{"compound": "Fm-3m HoN(100) with a P-3m1 Ta2C(10-10) overlayer", "method": "r²SCAN+rVV10", "shortest interatomic distance across the interface [angstrom]": 2.09, "interface dipole barrier [eV]": 1.48}
{"compound": "NaAl(SO4)2 (sodium aluminum sulfate)", "space_group": "C2/m", "method": "DFT-r2SCAN", "atomic volume [Å^3/atom]": 11.5}
{"compound": "BaPdSe2", "space_group": "Cmcm", "method": "r²SCAN+rVV10", "modulus of elasticity in shear [GPa]": 20.1, "modulus of elasticity in tension [GPa]": 52.1, "Poisson's ratio ν": 0.30, "density [g/cm3]": 5.94, "bulk modulus [GPa]": 42.4, "A^U": 0.48}
{"compound": "full-Heusler Mn2VSi", "method": "r²SCAN + spin-orbit coupling", "μ_orb of Mn (spins ∥ a) [μB]": 0.016, "μ_orb of V (spins ∥ a) [μB]": -0.008}
{"compound": "Ba2Zn4SnGe3", "space_group": "P-4m2", "method": "DFT-r2SCAN", "g(E_F) [per eV per atom]": 0.18}
{"compound": "Ba4CrNb3O12", "space_group": "Im-3m", "method": "r²SCAN+U", "real permittivity ε′ at 633 nm": 2.9, "ε_2 at 633 nm": 0.27}
{"compound": "Fm-3m PbSe(110) with a R-3m CuInO2(01-12) overlayer", "method": "r²SCAN+rVV10", "interfacial work of separation [J m-2]": 1.02, "shortest interatomic distance across the interface [angstrom]": 2.50, "interface dipole barrier [eV]": 0.27}
{"compound": "Mg2SiO4 (magnesium orthosilicate)", "space_group": "P-3m1", "method": "DFT-PBEsol", "median optical transition energy [eV]": 11.81}
{"compound": "RbAm2Cl8", "space_group": "C2/m", "method": "r²SCAN+rVV10", "Am-6d N(E_F) per eV per Am atom": 0.019, "Am-5f N(E_F) per eV per Am atom": 2.14, "Cl-3p N(E_F) per eV per Cl atom": 0.30}
{"compound": "Cu3VTe3S", "space_group": "R3m", "method": "DFT-r2SCAN", "C11 [GPa]": 75.7, "C12 [GPa]": 25.9, "C13 [GPa]": 20.6, "C33 [GPa]": 59.5, "C44 [GPa]": 21.3, "C14 [GPa]": 0.7}
{"compound": "MnRu2Co3", "space_group": "C2/m", "method": "DFT-HSE06", "computed E_gap [eV]": 0.00}
{"compound": "Bi2MoO6", "space_group": "Pbca", "method": "DFT-r2SCAN", "remark": "has imaginary modes; without LO-TO splitting", "maximum zone-center phonon frequency (no LO-TO splitting) [1/cm]": 906, "experiment": "Bi2MoO6 (gamma, Pca21): highest zone-centre phonon 853 cm⁻¹ (powder, Raman)"}
{"compound": "K6MgH8", "space_group": "Fm-3m", "method": "r²SCAN + spin-orbit coupling", "valence-band spin-splitting energy [meV]": 0.00, "valence-band linear Rashba/Dresselhaus spin-splitting coefficient [eV Å]": 0.00, "energy separation of the spin-split conduction bands [meV]": 0.00, "conduction-band spin-splitting coefficient α [eV Å]": 0.00}
{"compound": "In5GaN6", "space_group": "P2/m", "method": "HSE12", "computed E_gap [eV]": 1.36}
{"compound": "Ti5Si2As2", "space_group": "Cmce", "method": "DFT-r2SCAN", "abs. cross section per particle volume (small sphere in water, 400–700 nm) [μm²/μm³]": 15, "abs. cross section per particle volume (small sphere in water, 700–1350 nm) [μm²/μm³]": 6.0}
{"compound": "MgNi4O8", "space_group": "R-3m", "method": "r²SCAN+U", "ΔE_hull [meV atom⁻¹]": 57, "density [g/cm3]": 4.81}
{"compound": "ZnC4N6", "space_group": "Pnma", "method": "r²SCAN+rVV10", "ΔE_hull [meV atom⁻¹]": 293, "cohesive energy [eV per atom]": 5.36, "density [g/cm3]": 1.99}
{"compound": "Fe2VTe3", "space_group": "P21/m", "method": "r²SCAN+rVV10", "distance between nearest iron atoms [angstrom]": 2.41, "Fe–Te nearest-neighbor distance [angstrom]": 2.55, "Fe–V nearest-neighbor distance [angstrom]": 2.68}
{"compound": "amorphous silver-germanium-tellurium-selenium (7 at.% Ag, 26 at.% Ge, 43 at.% Te and 24 at.% Se)", "method": "r²SCAN+rVV10", "remark": "a learned potential made the glass; this method failed its lab check; its conductivities tend to be low", "AF thermal conductivity at 100 K [W/m-K]": 0.137, "AF thermal conductivity at 150 K [W/m-K]": 0.143, "AF thermal conductivity at 200 K [W/m-K]": 0.145, "AF thermal conductivity at 250 K [W/m-K]": 0.146, "AF thermal conductivity at 400 K [W/m-K]": 0.147, "AF thermal conductivity at 500 K [W/m-K]": 0.147}
{"compound": "β-gallium oxide", "system": "interstitial K (K_i) diffusion, singly positive", "method": "DFT-HSE06", "remark": "this method missed its lab check", "[0 1 0] migration barrier [eV]": 0.42}
{"compound": "Ca2YMg9", "space_group": "R-3m", "method": "DFT-r2SCAN", "Ca-3d N(E_F) per eV per Ca atom": 0.76, "Y-4d N(E_F) per eV per Y atom": 1.56}
{"compound": "TaRhB", "space_group": "Cmcm", "method": "DFT-r2SCAN", "electric field gradient V_zz at B [×10²¹ V/m²]": 0.21, "EFG asymmetry parameter η at the B site": 0.75, "unsigned quadrupole coupling constant (QCC) of B [MHz]": 0.207, "frequency of the uppermost B NQR line [MHz]": 0.113}
{"compound": "C8H6AgNO2", "space_group": "P21/c", "method": "r²SCAN+rVV10", "b-axis hole effective mass [m_e]": 4.8, "effective mass of holes in the c direction [m_e]": 5.6}
{"compound": "La2PdCuZn4", "space_group": "Amm2", "method": "DFT-r2SCAN", "Cu 3d electron count per atom (filled states)": 9.7, "centroid of the occupied Cu 3d PDOS (E_F = 0) [eV]": -3.39, "Zn 3d electron count per atom (filled states)": 9.9, "centroid of the occupied Zn 3d PDOS (E_F = 0) [eV]": -7.35}
{"compound": "KBSe2", "space_group": "R-3c", "method": "r²SCAN+rVV10", "K 3p electron count per atom (filled states)": 6.0, "VBM-referenced center of mass of the occupied K 3p partial DOS [eV]": -13.32, "B 2p electron count per atom (filled states)": 2.3, "Se 4p electron count per atom (filled states)": 4.5, "VBM-referenced center of mass of the occupied Se 4p partial DOS [eV]": -2.29}
{"compound": "La4AsSe2S", "space_group": "Fmmm", "method": "DFT-PBEsol", "atomic volume [Å^3/atom]": 26.9}
{"compound": "Ag3Zn2Al2", "space_group": "P-1", "method": "DFT-r2SCAN", "remark": "metallic, and in good metals electrons carry most of the heat", "Pugh's ratio B/G": 2.91, "longitudinal sound velocity v_L [km/s]": 4.37, "transverse sound velocity [km/s]": 2.12, "Debye-averaged speed of sound [km/s]": 2.38, "T_D [K]": 282, "glass limit of κ_lat [W/m-K]": 0.76}
{"compound": "Sc2Al3SiGe", "space_group": "P1", "method": "DFT (LDA)", "N(E) within ~0.4 eV of E_F [states/eV per atom]": 0.311}
{"compound": "Rb2NaScCl6", "space_group": "Fm-3m", "method": "r²SCAN + spin-orbit coupling", "conduction-band spin-splitting coefficient α [eV Å]": 0.00}
{"compound": "Pb2TiSnO6", "space_group": "R3", "method": "DFT-r2SCAN", "computed E_gap [eV]": 2.88}
{"compound": "P4/nmm LaOBr(001) with a Fm-3m Au(100) overlayer", "method": "r²SCAN+rVV10", "remark": "this method failed a lab check: work of separation", "interfacial work of separation [J m-2]": 0.417}
{"compound": "VSn3SSe7", "space_group": "Pm", "system": "ultrathin sheet, 1 layer", "method": "rVV10", "cleaving energy [J m-2]": 0.38}